Computed values

Formula & Symmetry & Case & Functional & Volume [Å³/atom] & measured \\
\hline
tetragonal Bi$_2$Ca$_5$O$_2$ & P4/mmm, No. 123 & - & mBEEF & 24.7 & - \\
V2MoSe6 & P-6m2 & +2% uniaxial strain along [11-20] & r2SCAN+rVV10 & 21.5 & - \\
Pd2CuIn & P3m1 & - & DFT (r2SCAN) & 15.9 & - \\
monoclinic Ni$_2$Sr$_2$Zn & C2/c, No. 15 & - & DFT (r2SCAN) & 22.5 & - \\
Sc4P3Te & P63/mmc & - & DFT (r2SCAN) & 20.3 & - \\
tetragonal AuPt$_2$Ti & P4/mmm, No. 123 & - & DFT (r2SCAN) & 15.9 & - \\
Zr$_{2}$FeGe & P2$_{1}$/m, No. 11 & - & DFT (r2SCAN) & 18.2 & - \\
empressite (AgTe) & - & - & AM05 & 25.3 & volume = 25.74 Å³/atom (diffraction) \\
cubic Co$_2$MgZr & Fm$\bar{3}$m, No. 225 & +4.5% biaxial strain in the (110) plane & DFT (PBEsol) & 14.9 & - \\
monoclinic CuHg$_2$InSe$_4$ & Cm, No. 8 & - & hybrid DFT (HSE06) & 27.1 & - \\
monoclinic Au$_6$PdV & C2/m, No. 12 & - & DFT (PBEsol) & 16.3 & - \\
TiN & P63/mmc & - & DFT (r2SCAN) & 9.6 & TiN (Fm-3m): volume = 9.49 Å³/atom (diffraction) \\
monoclinic AlBaO$_5$U & C2/c, No. 15 & - & r2SCAN+U & 15.9 & - \\
trigonal CCu$_2$NV$_4$ & P$\bar{3}$m1, No. 164 & - & r2SCAN+SOC & 11.2 & - \\
rhombohedral NbS$_8$Ta$_3$ & R$\bar{3}$m, No. 166 & - & r2SCAN+D3(BJ) & 19.8 & - \\
hexagonal GePtZn$_2$ & P6$_3$/mmc, No. 194 & +3% biaxial strain in the (0001) plane & PET-OMat-S (machine-learned potential) & 17.2 & - \\
ZnTi4N3 & P63/mmc & - & r2SCANh & 11.1 & - \\
tetragonal PSrV & P4/nmm, No. 129 & - & r2SCAN+rVV10 & 23.7 & - \\
BaLaMgTaO6 & F-43m & - & DFT (r2SCAN) & 13.0 & - \\
monoclinic C$_{10}$H$_{22}$N$_2$O$_4$Zn & C2/c, No. 15 & - & r2SCAN+rVV10 & 8.1 & - \\
monoclinic As$_5$Ba$_3$WY & C2/c, No. 15 & - & DFT (r2SCAN) & 31.5 & - \\
cubic Ba$_2$O$_6$SnTi & Fm$\bar{3}$m, No. 225 & - & r2SCAN+rVV10 & 13.3 & - \\
Y2PdAg & Fm-3m & - & DFT (PBEsol) & 21.8 & - \\
tetragonal CuLiN$_2$Sr$_2$ & P4$_2$/mnm, No. 136 & - & DFT (r2SCAN) & 17.6 & - \\